Calculated properties

VASP (PBE, one k-point) run on Te in a 3 µm thick Si layer doped to 5 × 10¹⁴ cm⁻³ finished: last level's depth under the conduction edge = 0.382 eV
r2SCAN, of the electrons alone, at long wavelengths run on CsBa₂LaO₄ [Cmmm] finished: refractive index = 1.968, birefringence = 0.025
WC run on perovskite potassium zinc fluoride [Pm3̄m] finished: computed band gap = 3.73 eV
r2SCAN+rVV10 run on PdTl₂ [I4/mcm] finished: share of sunlight that a flat surface absorbs = 28 %, plasmonic quality −ε1/ε2 at 633 nm = 1.06, reflectance at 633 nm = 75 %, transmittance of daylight through a film 10 nm thick = 27 %, contrast of the reflectance between polarisations at 633 nm = 9 points
PBE0 run on Al3NP2 [P3m1] finished: computed band gap = 1.55 eV
r2SCAN run on Li₇Mn₂Fe₇O₁₆ [P1] finished: formation energy = -1.92 eV per atom
r2SCAN run on NbZnAl₂ [I4̄m2] finished: computed band gap = 0.00 eV
PBE run on TiRu2 [I4/mcm] finished: computed band gap = 0.00 eV
WC run on Cr (chromium) [Im3̄m] finished: density of states within about 0.4 eV of the Fermi level = 0.733 states/eV per atom
r2SCAN+D4 run on Tl (thallium) [P6₃/mmc] finished: density of states within about 0.2 eV of the Fermi level = 0.412 states/eV per atom, mean Fermi velocity = 11.30 10⁵ m/s
r2SCAN run on PdPtAu₂ [R3̄m] finished: computed band gap = 0.00 eV
PBEsol run on rutile-type ruthenium dioxide finished: resistivity times mean free path, ρλ (along c) = 11.15 10⁻¹⁶ Ω m²
PBEsol run on Al₃PAs₂ [I4̄m2] finished: lowest optical phonon at the zone centre (negative if imaginary) = 88.47 cm⁻¹, mean electronic relative permittivity = 9.150, mean lattice thermal conductivity at 300 K = 44.15 W/(m K), lattice thermal conductivity across the c axis at 300 K = 48.65 W/(m K), mean lattice thermal conductivity at 300 K with a single isotope of each element = 44.15 W/(m K), long-wavelength refractive index (mean over directions) = 3.025
r2SCAN+rVV10 run on BaBi₄O₆Cl₂ [I4/mmm] finished: volume = 18.7 Å³ per atom
r2SCAN run on KAlO₂ (potassium aluminate) [I4̄2d] finished: density = 2.84 g/cm³, energy above competing phases = -146 meV/atom, cohesive energy = 5.34 eV/atom
PBE run on HfO₂ (hafnium oxide) [P4₂/nmc] finished: mean electronic relative permittivity = 5.024, long-wavelength refractive index (mean over directions) = 2.241, birefringence (extraordinary less ordinary index) = -0.119; vs expt.: HfO2 (phase not stated): electronic permittivity 4 (refractive index squared), refractive index 1.95 (infrared)
PET-OMAD-S (machine-learned potential) run on B2 nickel monoaluminide [Pm3̄m] finished: bulk modulus = 156 GPa; vs expt.: bulk modulus 158 GPa
r2SCAN+rVV10 run on LiMnSb [P4/nmm] finished: volume = 22.2 Å³ per atom
a learned potential, Reuss's bound at 300 K, on a structure that the potential relaxed and DFT didn't run on MgTcSi [P4/nmm] finished: Reuss bulk modulus at 300 K by a learned potential = 112.3 GPa
r2SCAN run on CuTe (copper monotelluride) [Cmcm] finished: formation energy = -0.06 eV per atom; vs expt.: CuTe (Pmmn): formation enthalpy -23.6 kJ/mol (powder, 298 K, emf)
PBEsol run on Mo [Im-3m], +0.75% shear strain between [110] and [001] finished: electron-phonon coupling constant λ = 0.430, electrons' mean free path at 300 K = 12.67 nm; vs expt.: unstrained Mo (bcc, Im-3m): electron–phonon coupling constant 0.41
r2SCAN+D4 run on AuAlTe₂ [Ibam] finished: density = 6.68 g/cm³, energy above competing phases = -3 meV/atom
PBEsol run on CsNiCl3-type cesium cadmium bromide finished: volume = 33.7 Å³ per atom; vs expt.: CsCdBr3 (P63mc): volume 34.87 Å³/atom (293 K, diffraction)
PET-OMAD-S (machine-learned potential) run on ordered In₀.₂₅Al₀.₇₅Sb [P4̄3m] finished: Vickers hardness (empirical estimate) = 3.989 GPa, longitudinal speed of sound in a polycrystal = 4.235 km/s, transverse speed of sound in a polycrystal = 2.378 km/s, elastic Debye temperature = 252.6 K